Cu₃Al (space group P6₃/mmc, no. 194) by vdW-DF-cx => density of states within about 0.2 eV of the Fermi level 0.310 states/eV per atom
V₂FePd₅ (space group I4/mmm, no. 139) by HSEsol (remark: doubtful: the run may have ended in a false, metastable or unconverged electronic or spin state) => density of states within about 0.2 eV of the Fermi level 0.501 states/eV per atom, spin polarisation near the Fermi level -10.87 %
BaMgAlSn₂ (space group I4̄m2, no. 119) by TASK => density of states within about 0.2 eV of the Fermi level 0.349 states/eV per atom
ZrFeC₂ (space group P4/nmm, no. 129) by HSE03 (remark: doubtful: a missing or small moment may come from starting with too little spin, or none) => density of states within about 0.2 eV of the Fermi level 0.249 states/eV per atom
Hf4NiZn (space group Cmmm), on the lattice of Hf4PdZn by GGA-PBEsol => density of states within about 0.2 eV of the Fermi level 0.564 states/eV per atom
CrFe₃PtNi (space group Pmm2, no. 25), under an applied pressure of 2.5 GPa by r2SCAN meta-GGA (remark: doubtful) => density of states within about 0.2 eV of the Fermi level 0.510 states/eV per atom, spin polarisation near the Fermi level -23.84 %, largest spin moment on one atom 2.979 μB
LaAl₂Ge₂ (space group P3̄m1, no. 164) by HSE06 hybrid DFT => density of states within about 0.2 eV of the Fermi level 0.314 states/eV per atom
MnFe₂Pt(100) slab (space group I4/mmm, no. 139), film thickness 3.6 Å by HSE12s (remark: not the ground state) => density of states within about 0.2 eV of the Fermi level 0.364 states/eV per atom, spin polarisation near the Fermi level -8.08 %, largest spin moment on one atom 4.441 μB
Heusler Co₂FeSi, under uniaxial strain of +3% in the [111] direction by r2SCAN meta-GGA => density of states within about 0.2 eV of the Fermi level 0.145 states/eV per atom, spin polarisation near the Fermi level 87.71 %, largest spin moment on one atom 3.192 μB [experimental value: unstrained Co2FeSi (L2_1 full Heusler, Fm-3m): ordered moment 2.6 μB (for Fe, 300 K, XMCD at L2)]
χ-WCo₃, +1.5% (101̄0) biaxial strain by r²SCAN+rVV10 => density of states within about 0.2 eV of the Fermi level 0.537 states/eV per atom, spin polarisation near the Fermi level 13.43 %, largest spin moment on one atom 0.892 μB
Zr2ZnAl, (100) film, about 11 Å thick ({110} on the underlying tetragonal axes), with Ga for the outermost Al by GGA-PBEsol => density of states within about 0.2 eV of the Fermi level 0.988 states/eV per atom
SbTe5 (space group P2/m), +2% biaxial strain in the (001) plane by OFR2 => density of states within about 0.2 eV of the Fermi level 0.464 states/eV per atom, energy relative to the unstrained cell 2.850 meV/atom, mean in-plane stress, positive in tension 0.756 GPa
ZrTiTe₄ (space group C2/m, no. 12), under an applied pressure of 2 GPa by LAK => density of states within about 0.2 eV of the Fermi level 0.308 states/eV per atom
LaNiAs (space group I41md), on the lattice of LaPtAs by MS-PBEl => density of states within about 0.2 eV of the Fermi level 0.544 states/eV per atom
Zr₂PtGe, (010)-cut slab, thickness ≈ 8 Å, indices referred to the ordered cell, Pd substituted for the outermost Pt by r2SCAN meta-GGA => density of states within about 0.2 eV of the Fermi level 0.720 states/eV per atom
DyCu₂Si₂ (space group I4/mmm, no. 139) by PBEsol+SOC (remark: doubtful: the cells may be in different spin or electronic states, so their differences needn't come from the stated change) => density of states within about 0.2 eV of the Fermi level 1.584 states/eV per atom, largest orbital moment on one atom, in size 2.824 μB